{"formula": "HoO4P", "sg": "I4_1/amd", "xc": "vdW-DF-cx", "effective isotropic shear modulus μ [GPa]": 66.7, "polycrystalline elastic modulus E [GPa]": 175, "isotropic Poisson ratio ν": 0.311, "elastic stiffness coefficient c11 [GPa]": 292, "elastic stiffness coefficient c12 [GPa]": 32.0, "elastic stiffness coefficient c13 [GPa]": 100, "expt.": "Young's modulus = 170 GPa (polycrystal, 98% dense), Poisson's ratio = 0.299 (polycrystal, 98% dense)"}
{"formula": "C3H4BN2Cl3", "sg": "P-1", "xc": "HSE06", "calculated Eg (direct) [eV]": 5.80, "calculated band-gap energy (incl. SOC) [eV]": 5.69}
{"formula": "COSe", "sg": "R3m", "case": "at 2 GPa", "xc": "HSE06+BSE", "binding energy E_bind of the lowest momentum-direct exciton [eV]": 2.500, "lowest bright exciton energy [eV]": 4.220}
{"formula": "ordered Hg0.5Zn0.5Se", "sg": "Cm", "case": "external pressure of 2 GPa", "xc": "Stillinger-Weber (force field)", "volume per atom [Å³/atom]": 24.5}
{"formula": "Ag17Au16Sr20", "sg": "Cm", "xc": "r2SCAN+rVV10", "crystal density [g cm⁻³]": 7.78, "energy relative to competing phases [meV per atom]": 52, "cohesive energy per atom [eV/atom]": 3.39, "electronic density of states at the Fermi level N(EF) [per eV per atom]": 0.35}
{"formula": "NbN(10-10) (P-6m2) contact to CaMg2As2(0001) (P-3m1), fit 4", "xc": "r2SCAN+rVV10 with HSE06 band edges", "remark": "this method failed a lab check: a barrier's change between two metals on one substrate", "barrier height ΦBn [eV]": 1.79, "barrier height ΦBp [eV]": 0.0482}
{"formula": "VNi3Se4", "sg": "P-42m", "xc": "PBEsol", "minimum optical phonon frequency ω_min at the Γ point (imaginary modes negative) [cm-1]": 59.36}
{"formula": "AlGePo", "sg": "R-3m", "xc": "r2SCAN+rVV10", "in-plane (ab) electron effective mass [m_e]": 0.055, "me* along c [m_e]": 0.13}
{"formula": "Mg4GeTe3S2", "sg": "Cm", "xc": "LAK", "remark": "doubtful: it includes the strain energy of another functional's geometry", "formation energy [eV/atom]": -0.83}
{"formula": "BPt2", "sg": "Fddd", "xc": "r2SCAN", "formation energy [eV/atom]": -0.27}
{"formula": "Ga5PAs4", "sg": "Imm2", "xc": "r2SCAN", "remark": "without LO-TO splitting", "highest optical phonon frequency at Γ [cm-1]": 359}
{"formula": "AsNaO5Ti", "sg": "P2_1/c", "xc": "r2SCAN", "electron effective mass m* [m_e]": 1.70}
{"formula": "AgAsSe2", "sg": "R-3m", "xc": "r2SCAN + SOC", "remark": "The undoped crystal's own electrons and holes change the coefficient by 10 μV/K or more up to 10¹⁹ per cm³ at 300 K, up to 10²⁰ at 600 K and up to 10²⁰ at 900 K, and the second set's often at heavier doping and lower temperature too. Those values, of which some even have their sign reversed, hang on the gap, and on giving electrons and holes the same relaxation time. r2SCAN usually makes a gap too narrow. HSE06 gives these bands a gap of 0.36 eV", "equilibrium electron-hole pair density of the undoped crystal at 300 K [cm⁻³]": 3.4e+18, "equilibrium electron-hole pair density of the undoped crystal at 600 K [cm⁻³]": 3.5e+19, "equilibrium electron-hole pair density of the undoped crystal at 900 K [cm⁻³]": 1e+20}
{"formula": "MgNi6Ga8", "sg": "R-3", "case": "neutral Mg-on-Ga antisite (6-fold site), 30-atom cell", "xc": "LDA", "density of electronic states g(E) within roughly 0.4 eV on either side of the Fermi level [states/eV per atom]": 0.356}
{"formula": "(010)-oriented orthorhombic O3PbZr surface", "case": "top layer 2 O, then O", "xc": "r2SCAN", "outward relaxation of surface O atoms relative to the slab center [angstrom]": -0.40}
{"formula": "ordered Ta0.25Nb0.75VO5", "sg": "Pm", "case": "n-type carriers", "xc": "r2SCAN + SOC", "maximum PF/τ at 300 K [×10¹⁰ W/(m K² s)]": 6.7, "maximum PF/τ at 600 K [×10¹⁰ W/(m K² s)]": 16, "maximum PF/τ at 900 K [×10¹⁰ W/(m K² s)]": 25}